Calculated properties

SrMg2N2 (strontium magnesium nitride) in P-3m1 by r²SCAN → atomic volume 14.3 Å³/atom
TlFeVS4 (thallium iron vanadium sulfide) in I222 by GGA-PBEsol → atomic volume 23.3 Å³/atom
Sr3Sn2O7 (strontium tin oxide) in Cmcm by HSE → atomic volume 14.1 Å³/atom; vs observed: volume 14.12 Å³/atom (diffraction)
LiNiMnO4 (lithium nickel manganese oxide) in P2/m by r²SCAN+U → atomic volume 9.7 Å³/atom